With PET-OMAD-S (machine-learned potential), we obtain for TaRu2In (Fm-3m) a softest optical mode frequency at q = 0 (negative if unstable) of 138.9 1/cm, an orientation-averaged linear thermal expansion coefficient αL(300 K) of 7.087 10⁻⁶/K, a mean Gruneisen parameter ⟨γ⟩ (300 K) of 1.946, a heat capacity at constant pressure (300 K) of 95.28 J/(mol K) and an absolute entropy at 298.15 K of 128.48 J/(mol K).
Calculations on Mo3In (Pm-3n, No. 223) with DFT-PBEsol yield a softest optical mode frequency at q = 0 (negative if unstable) of 96.97 1/cm, an orientation-averaged linear thermal expansion coefficient αL(300 K) of 6.705 10⁻⁶/K, a mean Gruneisen parameter ⟨γ⟩ (300 K) of 1.893, a heat capacity at constant pressure (300 K) of 95.72 J/(mol K) and an absolute entropy at 298.15 K of 121.92 J/(mol K).
Calculations on VWTaRu (F-43m) with PET-OMAD-S (machine-learned potential) yield a softest optical mode frequency at q = 0 (negative if unstable) of 169.4 1/cm, an orientation-averaged linear thermal expansion coefficient αL(300 K) of 6.525 10⁻⁶/K, a mean Gruneisen parameter ⟨γ⟩ (300 K) of 1.829, a heat capacity at constant pressure (300 K) of 94.84 J/(mol K) and an absolute entropy at 298.15 K of 125.36 J/(mol K).
Calculations on Nb3Sb (Pm-3n, No. 223) (under an applied pressure of 2 GPa) with DFT-PBEsol yield a softest optical mode frequency at q = 0 (negative if unstable) of 116.1 1/cm, an orientation-averaged linear thermal expansion coefficient αL(300 K) of 6.547 10⁻⁶/K, a mean Gruneisen parameter ⟨γ⟩ (300 K) of 1.738, a heat capacity at constant pressure (300 K) of 96.24 J/(mol K) and an absolute entropy at 298.15 K of 124.72 J/(mol K). Measurements on Nb0.75Sb0.25 (alloy, Pm-3n) at ambient pressure find a heat capacity of 24.45 J/(mol K) (300 K, heat-pulse calorimetry).
Calculations on GaAlPBi (Pmm2, No. 25) with DFT-PBEsol yield a softest optical mode frequency at q = 0 (negative if unstable) of 52.33 1/cm, an orientation-averaged linear thermal expansion coefficient αL(300 K) of 5.149 10⁻⁶/K, a mean Gruneisen parameter ⟨γ⟩ (300 K) of 0.612, a heat capacity at constant pressure (300 K) of 91.24 J/(mol K) and an absolute entropy at 298.15 K of 134.04 J/(mol K).
With PET-OMAD-S (machine-learned potential), we obtain for Mg7In (Fm-3m, No. 225) a softest optical mode frequency at q = 0 (negative if unstable) of 87.89 1/cm, an orientation-averaged linear thermal expansion coefficient αL(300 K) of -13.62 10⁻⁶/K, a mean Gruneisen parameter ⟨γ⟩ (300 K) of -0.937, a heat capacity at constant pressure (300 K) of 191.84 J/(mol K) and an absolute entropy at 298.15 K of 282.08 J/(mol K).
With PET-OMAD-S (machine-learned potential), we obtain for WPd2 (Immm, No. 71) a softest optical mode frequency at q = 0 (negative if unstable) of 121.2 1/cm, an orientation-averaged linear thermal expansion coefficient αL(300 K) of 7.736 10⁻⁶/K, a mean Gruneisen parameter ⟨γ⟩ (300 K) of 2.144, a heat capacity at constant pressure (300 K) of 72.30 J/(mol K) and an absolute entropy at 298.15 K of 102.09 J/(mol K).
Calculations on WRh (P4/mmm, No. 123) with DFT-PBEsol yield a softest optical mode frequency at q = 0 (negative if unstable) of 141.8 1/cm, an orientation-averaged linear thermal expansion coefficient αL(300 K) of 6.380 10⁻⁶/K, a basal-plane linear expansion coefficient α⊥ at 300 K of 5.586 10⁻⁶/K, a linear thermal expansion coefficient parallel to the c axis at 300 K of 7.966 10⁻⁶/K, a mean Gruneisen parameter ⟨γ⟩ (300 K) of 2.248 and a heat capacity at constant pressure (300 K) of 48.66 J/(mol K).
With DFT-PBEsol, we obtain for HfCuGaAl (Pmmm) a softest optical mode frequency at q = 0 (negative if unstable) of 105.1 1/cm, an orientation-averaged linear thermal expansion coefficient αL(300 K) of 12.15 10⁻⁶/K, a mean Gruneisen parameter ⟨γ⟩ (300 K) of 1.845, a heat capacity at constant pressure (300 K) of 96.52 J/(mol K) and an absolute entropy at 298.15 K of 135.12 J/(mol K).
With DFT-PBEsol, we obtain for PbSi3O8 (P2/m) a softest optical mode frequency at q = 0 (negative if unstable) of 130.9 1/cm, an orientation-averaged linear thermal expansion coefficient αL(300 K) of 4.906 10⁻⁶/K, a mean Gruneisen parameter ⟨γ⟩ (300 K) of 1.144, a heat capacity at constant pressure (300 K) of 196.8 J/(mol K) and an absolute entropy at 298.15 K of 161.9 J/(mol K).
Calculations on TiAlC2 (P4/mmm, No. 123) with DFT-PBEsol yield a softest optical mode frequency at q = 0 (negative if unstable) of 214.0 1/cm, an orientation-averaged linear thermal expansion coefficient αL(300 K) of 8.305 10⁻⁶/K, a basal-plane linear expansion coefficient α⊥ at 300 K of 6.850 10⁻⁶/K, a linear thermal expansion coefficient parallel to the c axis at 300 K of 11.21 10⁻⁶/K, a mean Gruneisen parameter ⟨γ⟩ (300 K) of 1.778 and a heat capacity at constant pressure (300 K) of 75.76 J/(mol K).
With DFT-r2SCAN, we obtain for ordered Sc0.5In0.25Al0.25N (Cmmm, No. 65) a softest optical mode frequency at q = 0 (negative if unstable) of 140.2 1/cm, an orientation-averaged linear thermal expansion coefficient αL(300 K) of 9.196 10⁻⁶/K, a mean Gruneisen parameter ⟨γ⟩ (300 K) of 2.032, a heat capacity at constant pressure (300 K) of 38.96 J/(mol K) and an absolute entropy at 298.15 K of 34.30 J/(mol K).